First-principles data

formula, space group, case, method, remark, result, observed
hexagonal Sm(0001)/cubic GaSb(110), -, -, r2SCAN+rVV10, -, shortest film–substrate distance 2.92 Å; interface dipole potential -0.89 eV, -
Sr2CaAg3Sn4, P-4m2, -, r2SCAN, -, Ag–Sn nearest-neighbor distance 2.73 Å; Ca–Sn nearest-neighbor distance 3.07 Å; Sr–Ag nearest-neighbor distance 3.47 Å, -
rhombohedral tantalum diselenide, "R-3m, no. 166", -, OFR2, -, calculated E_gap 0.00 eV, "TaSe2 (P63/mmc): band gap = 0 eV (a metal, no gap)"
monoclinic In2U3Se6, "C2/m, no. 12", -, r2SCAN+rVV10, -, U-site μ_spin magnitude (incl. SOC) 2.27 μ_B, -
monolayer HfS2 on PtTe, -, -, r2SCAN+rVV10 with HSE06 band edges, "this method failed a lab check: a barrier's change between two contacts, against spectra", electron injection barrier 0.289 eV; hole injection barrier 1.764 eV, -
hexagonal YZrRh, "P-62m, no. 189", -, r2SCAN, -, N_4d(E_F) of Y in states/(eV·Y atom) 0.89; N_4d(E_F) of Zr in states/(eV·Zr atom) 1.24; N_4d(E_F) of Rh in states/(eV·Rh atom) 0.35, -
Ba4La2AlInO2, I4/mmm, -, HISS, -, lowest zone-centre optic mode frequency (negative when imaginary) -105.5 cm-1, -
Immm V3B4(001) on Fm-3m SrTe(100), -, -, r2SCAN+rVV10, this method failed a lab check: work of separation, ideal work of separation (W_sep) 1.22 J/m², -
trigonal BaCa2S3, "P-3m1, no. 164", -, r2SCAN+rVV10, -, m_e* 0.45 m0, -
Rb2UO2Cl4·2H2O, P-1, -, r2SCAN, -, hole Fröhlich coupling constant 9.46; average ħω_LO 27 meV, -
AgCoF5, C2/m, -, r2SCAN+U, -, hull distance 8 meV atom⁻¹; D_calc 4.39 g/cm^3, -
NaNdTe2, R-3m, -, r2SCAN+rVV10, 4f levels left out, hull distance 0.0 meV atom⁻¹; D_calc 5.34 g/cm^3; spin-orbit-corrected formation energy per atom -1.565 eV/atom, -
trigonal BaSr2ZrSn2O9, "P3m1, no. 156", -, PBEsol, without LO-TO splitting, top zone-centre optical mode 809 cm-1, -
monoclinic YPSe3, "P21/c, no. 14", -, r2SCAN+rVV10, -, V/N 25.0 Å^3/atom, -
trigonal Sr3Mg2In, "P-3m1, no. 164", -, r2SCAN, -, CIELAB lightness L* 84; CIELAB a* -4; CIELAB b* 3; C* 5, -
"Fm-3m YSb(100) on Fm-3m Au(111), fit 2", -, -, r2SCAN+rVV10, -, ideal work of separation (W_sep) 1.63 J/m²; shortest film–substrate distance 2.71 Å; Φ(YSb) − Φ(Au) -1.18 eV, -
orthorhombic Cd3BeO4, "Pmn21, no. 31", -, G0W0 with spin-orbit coupling, -, calculated E_gap 1.99 eV, -
Sc5Mg2Rh2Au, P4/mbm, -, r2SCAN, "metallic, and in good metals electrons carry most of the heat", bulk modulus divided by modulus of rigidity 2.83; longitudinal sound velocity 4.78 km s⁻¹; sound velocity v_T (shear mode) 2.34 km s⁻¹; average speed of sound 2.63 km s⁻¹; θ_Debye 284 K; minimum lattice thermal conductivity κ_min 0.69 W m⁻¹ K⁻¹, -
3R-tungsten diselenide, -, +1% (0001) biaxial strain, rev-vdW-DF2, -, energy relative to the unstrained structure 2.426 meV atom⁻¹; average in-plane stress (tensile positive) 2.152 GPa, -
rhombohedral B2SeS, "R3m, no. 160", -, HSEsol, -, calculated E_gap 3.06 eV, -
Pm-3m TmAu(110) on P3121 GaAsO4(01-12), -, -, r2SCAN+rVV10, -, shortest film–substrate distance 2.05 Å, -
tetragonal Cs2RuCl5Br, "I4mm, no. 107", -, AM05, -, DOS within ~0.2 eV of E_F 0.768 states/eV per atom; spin polarization near the Fermi level -99.98 %; maximum local spin moment 1.411 μ_B, -
tetragonal Mg5PdPt4, "P4/mmm, no. 123", -, r2SCAN, -, CIELAB lightness L* 83; CIELAB a* 3; CIELAB b* 1; C* 3, -
monoclinic Ba3SrRu2O9, "C2/c, no. 15", -, r2SCAN, without LO-TO splitting, top zone-centre optical mode 778 cm-1, -
orthorhombic SrY2S4, "Pnma, no. 62", "Cl_{S} defect, Wyckoff 4c, x = 0.48, y = 0.25, z = 0.28", r2SCAN with HSE06 band edges, -, (+1/0) donor level above the valence band 2.73 eV; donor ionization energy (+1/0) 0.03 eV, -
tetragonal NiPd4In5, "P4/mmm, no. 123", -, r2SCAN, -, CIELAB lightness L* 73; CIELAB a* 0.00; CIELAB b* 1; C* 1, -
BAs, -, "N migration by the interstitial mechanism, zinc-blende, charge +1", RPA+ on HSE06's orbitals, The program warned of gap_may_close; this method missed its lab check, migration barrier in all three dimensions 1.63 eV, -
tetragonal rubidium uranate, "I4/mmm, no. 139", T = 600 K, r2SCAN, -, lattice contribution to the thermal conductivity along a within one grain of size 100 nm 2.0 W m⁻¹ K⁻¹; phonon thermal conductivity in the b direction inside one 100 nm grain 2.0 W m⁻¹ K⁻¹; κ_L ∥ c (within one 100 nm grain) 0.86 W m⁻¹ K⁻¹, -
CaNiF4, C2/c, -, r2SCAN+U, -, elastic constant C46 6.3 GPa, -
MgScZr2, -, "(110) thin film, thickness ~9 Å, Cd replacing the outermost Mg atoms", HSE06, -, E_vac − E_F 3.44 eV, -
trigonal La2Pd4InGa, "P-3m1, no. 164", -, r2SCAN, -, density of states at the Fermi level 0.48 per eV per atom, -
ScTiAl2, P4/mmm, -, r2SCAN, -, density of states at the Fermi level 0.47 per eV per atom, -